| formula | unit cell volume [Å³], lab-measured |
|---|---|
| TiN (fcc metal lattice, Fm-3m, Z = 4, 298 K) | 76.17 |
| CeMn2Ge2 (ThCr2Si2 type, I4/mmm, Z = 2, powder, X-ray diffraction) | 186.8 |
| AgH8C4N4 (P212121, 68 atoms per cell, 173 K, diffraction) | 712.8 |
| Na5AgGe2S7 (C2/c, 60 atoms per cell, 296 K, diffraction) | 1351 |
| Yb2In (Pnma, Z = 4, powder) | 373.6 |
| Ti (β, Im-3m, 2 atoms per cell, X-ray diffraction) | 36.13 |
| InSn2I5 (anti-Tl5Se2I type, I4/mcm, 32 atoms per cell) | 1183 |
| PbF2 (Fm-3m, Z = 4, diffraction) | 209.6 |
| TaN (WC type, P-6m2, Z = 1, formed under pressure) | 21.34 |
| YbCu2Mo3O12 (P21/m, Z = 2, diffraction) | 486.3 |
| ThC (B1 (NaCl), Fm-3m, Z = 4) | 152.4 |
| SiSbTe3 (R-3, hexagonal axes, Z = 6, single crystal, 293 K, single-crystal X-ray diffraction) | 942.4 |
| Sr9Mg38 (P63/mmc, 94 atoms per cell, diffraction) | 2697 |
| ThNCl (PbFCl type, P4/nmm, 6 atoms per cell) | 115.7 |
| BaSe (Fm-3m, Z = 4) | 287.5 |
| ZnH6C4I2N2 (Cmcm, 60 atoms per cell, 220 K, diffraction) | 1042 |
| PbSe (NaCl type, Fm-3m, Z = 4, 300 K) | 228.9 |
| SrTbO3 (Pnma, 20 atoms per cell, diffraction) | 292.4 |
| V3Sn (A15, Pm-3n, Z = 2) | 123.8 |
| Ca2N (R-3m, hexagonal axes, Z = 3, powder diffraction) | 217.2 |
| C10H8CdI2N2 (Cmmm, Z = 2, 240 K, diffraction) | 648.2 |
| Nd2O2S (P-3m1, Z = 1, powder XRD) | 91.52 |
| CaNi2As2 (I4/mmm, Z = 2) | 162.6 |
| Li6MgBr8 (Fm-3m, Z = 4, single crystal, single-crystal X-ray diffraction) | 1324 |
| Gd3Ga5O12 (cubic garnet, Ia-3d, 160 atoms per cell, 300 K, powder XRD) | 1899 |
| SrSm2Al2O7 (alloy, I4/mmm, Z = 2, X-ray Rietveld refinement) | 274.4 |
| CdCO3 (G0_2 (calcite type), R-3c, hexagonal axes, Z = 6) | 342.5 |
| Mg2Si (Fm-3m, 12 atoms per cell, X-ray powder diffraction) | 255.7 |
| ErPdIn (Fe2P type, P-62m, 9 atoms per cell) | 189.4 |
| Bi2Ir2O7 (cubic pyrochlore, Fd-3m, 88 atoms per cell, powder, quoted from earlier report) | 1101 |
| Zn2SiO4 (willemite, R-3, hexagonal axes, 126 atoms per cell) | 1567 |
| SrCrO3 (cubic perovskite, Pm-3m, 5 atoms per cell) | 55.66 |